First-principles data

| Compound | Space group | measured | Theory | Result |
|---|---|---|---|---|
| marcasite-type RuTe$_{2}$ | Pnnm, orthorhombic | - | DFT-r2SCAN | linear pressure coefficient of E$_{g}$ 9.5 meV/GPa; calculated volume deformation potential of the band gap a$_{V}$ -1.09 eV; calculated logarithmic volume derivative of the minimum direct bandgap -1.80 eV; B 115 GPa |
| barium indium phosphide Ba$_{3}$In$_{2}$P$_{4}$ | Pnnm, orthorhombic | - | r²SCAN+rVV10 | linear pressure coefficient of E$_{g}$ 34.8 meV/GPa; calculated volume deformation potential of the band gap a$_{V}$ -1.42 eV; calculated logarithmic volume derivative of the minimum direct bandgap -1.42 eV; B 40.9 GPa |
| AgInS2 | Pna21 | AgInS2 (chalcopyrite, I-42d): bulk modulus = 54.1 GPa | DFT-r2SCAN | linear pressure coefficient of E$_{g}$ 18.7 meV/GPa; calculated volume deformation potential of the band gap a$_{V}$ -1.08 eV; calculated logarithmic volume derivative of the minimum direct bandgap -1.08 eV; B 58.0 GPa |
| rubidium chloride RbCl | Pm$\bar{3}$m, cubic | bulk modulus = 19.9 GPa (extrapolated to zero pressure, where this structure is unstable, at 300 K, by x-ray diffraction under compression, on a polycrystal); RbCl (NaCl structure, Fm-3m): pressure slope of the gap = 160 meV/GPa (from shift of lowest exciton absorption peak, up to 3 kbar, UV absorption under pressure) | r²SCAN+rVV10 | linear pressure coefficient of E$_{g}$ 226 meV/GPa; calculated volume deformation potential of the band gap a$_{V}$ -5.28 eV; calculated logarithmic volume derivative of the minimum direct bandgap -5.11 eV; B 23.4 GPa |
| magnesium indium gallium selenide MgInGaSe$_{4}$ | I$\bar{4}$, tetragonal | - | r²SCAN+rVV10 | linear pressure coefficient of E$_{g}$ 25.2 meV/GPa; calculated volume deformation potential of the band gap a$_{V}$ -0.94 eV; calculated logarithmic volume derivative of the minimum direct bandgap -0.94 eV; B 37.4 GPa |
| sodium magnesium rhodium fluoride NaMgRhF$_{6}$ | P$\bar{3}$1c, trigonal | - | DFT-r2SCAN | linear pressure coefficient of E$_{g}$ 14.7 meV/GPa; calculated volume deformation potential of the band gap a$_{V}$ -0.61 eV; calculated logarithmic volume derivative of the minimum direct bandgap -0.60 eV; B 41.3 GPa |
| PbZr$_{3}$O$_{4}$F$_{6}$ | Fm$\bar{3}$m, cubic | - | DFT-r2SCAN | linear pressure coefficient of E$_{g}$ -16.5 meV/GPa; calculated volume deformation potential of the band gap a$_{V}$ 2.87 eV; calculated logarithmic volume derivative of the minimum direct bandgap -0.04 eV; B 175 GPa |
| rubidium gold oxide RbAuO$_{2}$ | Cmcm, orthorhombic | - | DFT-r2SCAN | linear pressure coefficient of E$_{g}$ 13.7 meV/GPa; calculated volume deformation potential of the band gap a$_{V}$ -0.27 eV; calculated logarithmic volume derivative of the minimum direct bandgap -0.21 eV; B 19.4 GPa |
| Ba4In2Se2S5 | P4/mbm | - | r²SCAN+rVV10 | linear pressure coefficient of E$_{g}$ -12.1 meV/GPa; calculated volume deformation potential of the band gap a$_{V}$ 0.46 eV; calculated logarithmic volume derivative of the minimum direct bandgap 0.51 eV; B 38.4 GPa |
| C12H16AgClN4O6 | P-421c | - | r²SCAN+rVV10 | linear pressure coefficient of E$_{g}$ -20.9 meV/GPa; calculated volume deformation potential of the band gap a$_{V}$ 0.28 eV; calculated logarithmic volume derivative of the minimum direct bandgap 0.16 eV; B 13.6 GPa |
| SrLaCuSe2S | Cmcm | - | r²SCAN+rVV10 | linear pressure coefficient of E$_{g}$ -30.5 meV/GPa; calculated volume deformation potential of the band gap a$_{V}$ 1.64 eV; calculated logarithmic volume derivative of the minimum direct bandgap 0.13 eV; B 53.8 GPa |
| Al$_{2}$(B$_{3}$O$_{7}$)(OH) | Pnma, orthorhombic | - | DFT-r2SCAN | linear pressure coefficient of E$_{g}$ 49.9 meV/GPa; calculated volume deformation potential of the band gap a$_{V}$ -1.36 eV; calculated logarithmic volume derivative of the minimum direct bandgap -1.75 eV; B 27.3 GPa |
| cerium thorium oxide Ce$_{4}$ThO$_{10}$ | I4/m, tetragonal | - | DFT-r2SCAN | linear pressure coefficient of E$_{g}$ 17.8 meV/GPa; calculated volume deformation potential of the band gap a$_{V}$ -3.42 eV; calculated logarithmic volume derivative of the minimum direct bandgap -3.45 eV; B 192 GPa |
| KBN$_{2}$H$_{6}$ | P2$_{1}$, monoclinic | - | r²SCAN+rVV10 | linear pressure coefficient of E$_{g}$ 213 meV/GPa; calculated volume deformation potential of the band gap a$_{V}$ -3.50 eV; calculated logarithmic volume derivative of the minimum direct bandgap -3.64 eV; B 16.4 GPa |
| AuIn5Te8 | C2 | - | r²SCAN+rVV10 | linear pressure coefficient of E$_{g}$ 15.8 meV/GPa; calculated volume deformation potential of the band gap a$_{V}$ -0.47 eV; calculated logarithmic volume derivative of the minimum direct bandgap -0.47 eV; B 29.8 GPa |
| zinc iron tin fluoride ZnFeSnF$_{6}$ | C2, monoclinic | - | r²SCAN+U | linear pressure coefficient of E$_{g}$ -17.2 meV/GPa; calculated volume deformation potential of the band gap a$_{V}$ 0.98 eV; calculated logarithmic volume derivative of the minimum direct bandgap 0.39 eV; volume dependence of the magnetic moment, ∂ln m/∂ln V 0.00; B 57.1 GPa |
| thallium lead telluride Tl$_{4}$PbTe$_{3}$ | I4/mcm, tetragonal | - | r²SCAN+rVV10 | linear pressure coefficient of E$_{g}$ -64.1 meV/GPa; calculated volume deformation potential of the band gap a$_{V}$ 2.12 eV; calculated logarithmic volume derivative of the minimum direct bandgap 2.12 eV; B 33.0 GPa |
| barium calcium aluminum antimonide Ba$_{2}$CaAl$_{2}$Sb$_{4}$ | C2/m, monoclinic | - | r²SCAN+rVV10 | linear pressure coefficient of E$_{g}$ -48.5 meV/GPa; calculated volume deformation potential of the band gap a$_{V}$ 1.80 eV; calculated logarithmic volume derivative of the minimum direct bandgap 1.85 eV; B 37.1 GPa |
| rubidium zinc chloride Rb$_{2}$ZnCl$_{4}$ | Pnma, orthorhombic | - | r²SCAN+rVV10 | linear pressure coefficient of E$_{g}$ 52.9 meV/GPa; calculated volume deformation potential of the band gap a$_{V}$ -0.87 eV; calculated logarithmic volume derivative of the minimum direct bandgap -0.87 eV; B 16.4 GPa |
| SrCuScTe$_{2}$S | Cmcm, orthorhombic | - | DFT-r2SCAN | linear pressure coefficient of E$_{g}$ -46.6 meV/GPa; calculated volume deformation potential of the band gap a$_{V}$ 2.46 eV; calculated logarithmic volume derivative of the minimum direct bandgap 1.58 eV; B 52.9 GPa |
| NaLi$_{2}$AsO$_{4}$ | Pmn2$_{1}$, orthorhombic | - | DFT-r2SCAN | linear pressure coefficient of E$_{g}$ 58.2 meV/GPa; calculated volume deformation potential of the band gap a$_{V}$ -3.32 eV; calculated logarithmic volume derivative of the minimum direct bandgap -4.09 eV; B 57.1 GPa |
| C$_{12}$H$_{14}$Cl$_{2}$ | P2$_{1}$/c, monoclinic | - | r²SCAN+rVV10 | linear pressure coefficient of E$_{g}$ -111 meV/GPa; calculated volume deformation potential of the band gap a$_{V}$ 1.37 eV; calculated logarithmic volume derivative of the minimum direct bandgap 1.10 eV; B 12.3 GPa |
| Ag2Al2Te3S | C2 | - | r²SCAN+rVV10 | linear pressure coefficient of E$_{g}$ 55.2 meV/GPa; calculated volume deformation potential of the band gap a$_{V}$ -2.80 eV; calculated logarithmic volume derivative of the minimum direct bandgap -2.80 eV; B 50.8 GPa |
| Fe4Ti2O9 | P-1 | - | r²SCAN+U | linear pressure coefficient of E$_{g}$ -10.0 meV/GPa; calculated volume deformation potential of the band gap a$_{V}$ 1.91 eV; calculated logarithmic volume derivative of the minimum direct bandgap 1.64 eV; volume dependence of the magnetic moment, ∂ln m/∂ln V 0.08; B 191 GPa |